Formula  Symmetry  Case  expt.  Functional  Volume [Å³/atom]
LaMn4Sn2  Cmmm  -  -  DFT-r2SCAN  21.4
L12 ScPd$_3$  Pm$\bar{3}$m  -  volume 15.63 Å³/atom (diffraction)  DFT-r2SCAN  15.7
CeP$_2$O$_7$  R$\bar{3}$  spin-unpolarized  -  DFT-r2SCAN  17.9
α-aluminum trifluoride  R$\bar{3}$c  (0001) biaxial strain, ε = -3%  unstrained AlF3 (R-3c): volume 10.92 Å³/atom (diffraction)  BLYP  11.6